## SrLi₂RbSe₄ in I4mm
PET-OMat-S (machine-learned potential) results
lowest optical phonon at the zone centre (negative if imaginary): 43.58 cm⁻¹

## YLuO₃ in P3m1, on the lattice of LaYO3
PET-OMAD-S (machine-learned potential) results
remark: without LO-TO splitting
highest zone-center phonon: 473 cm-1

## O3-type sodium cobalt oxide
r2SCAN meta-GGA results
magnetic moment: 0.00 μB/atom

## cesium lithium molybdate (CsLiMoO₄) in Cm
r2SCAN+rVV10 results
volume: 19.8 Å³/atom

## zinc silicon nitride (ZnSiN₂) in R3m, -1.5% biaxial strain in the (0001) plane
DFT (PBEsol) results
shear modulus (Hill average): 95.19 GPa
Young's modulus (Hill average): 247.0 GPa
elastic constant C11: 361.5 GPa
elastic constant C12: 136.6 GPa
elastic constant C13: 108.1 GPa

## BaLi₂SiTe₄ in I4̄2m
r2SCAN meta-GGA results
formation energy: -1.06 eV/atom

## LaGeTaO₆ in P312
r2SCAN meta-GGA results
electronic permittivity: 4.05
lowest optical vibration at Γ: 93 cm⁻¹
highest vibration at Γ, with the longitudinal shift: 762 cm⁻¹
mean frequency of the polar vibrations: 142 cm⁻¹

## Zn₂Hf in Fd3̄m, on the lattice of HfW2
r2SCAN meta-GGA results
resistivity at 300 K: 61.7 μΩ cm

## TbPdTl in P-62m
DFT (PBE) results
remark: 4f moments left out
magnetic moment: 0.00 μB/atom

## BaV3S6 in P-31m
r2SCAN meta-GGA results
density: 3.44 g/cm³
energy above competing phases: 43 meV/atom
cohesive energy: 4.79 eV/atom
states at Fermi level: 0.42 per eV per atom

## Zn₂CdS₂Te in P3m1
r2SCAN meta-GGA results
electron effective mass: 0.16 m_e

## LiAgFeF6 in C2/c
r2SCAN meta-GGA results
largest atomic moment: 3.88 μB
magnetisation: 0.00 T
lead of parallel spins over the best other order: -2 meV per magnetic atom

## NiScSb in F4̄3m, on the lattice of LuNiSb
WC results
magnetic moment: 0.00 μB/atom

## B2AsN in P-4m2
DFT (PBEsol) results
volume: 9.5 Å³/atom

## cesium hexafluorohafnate (Cs₂HfF₆) in P3̄m1, gap: own, wavelength: 589, thickness: 500
r2SCAN with independent particles and r2SCAN's gap, at 589 nm results
refractive index at 589 nm, if that lies below the direct gap: 1.56
birefringence at 589 nm, if that lies below the direct gap: 0.019

## V₂NaO₅ in Pmmn
HSE06 hybrid DFT results
calculated least direct gap: 1.56 eV
measured: optical gap 0.9 eV (single crystal, 300 K, ellipsometry)

## FeCo₂Ba₃O₈ in P2₁/m
r2SCAN+U results
density: 6.06 g/cm³
energy above competing phases: 34 meV/atom

## silver sulfide iodide (Ag₃SI) in R3
r2SCAN meta-GGA results
formation energy: -0.17 eV/atom

## Li5Al6H4 in P-3m1
r2SCAN+rVV10 results
magnetic moment: 0.00 μB/atom

## α-tin, -3% biaxial strain in the (001) plane
PET-OMAD-S (machine-learned potential) results
volume: 33.9 Å³/atom
measured: unstrained Sn (Fd-3m): volume 34.19 Å³/atom (diffraction)

## ordered Ga₀.₅Al₀.₅P in P3m1
r2SCAN+D4 results
lowest optical phonon at the zone centre (negative if imaginary): 100.8 cm⁻¹

## CrB-type calcium monosilicide in Cmcm
isotropic Eliashberg theory in PBEsol results
superconducting temperature by isotropic Eliashberg theory: 0.0 K

## arsenopyrite-type OsAsS
r2SCAN meta-GGA results
density: 10.03 g/cm³
energy above competing phases: -50 meV/atom
cohesive energy: 5.09 eV/atom
measured: density 10.07 g/cm³ (arsenopyrite type, 298 K, X-ray density)

## CdPbF₆ in R3̄
r2SCAN+rVV10 results
formation energy: -2.16 eV/atom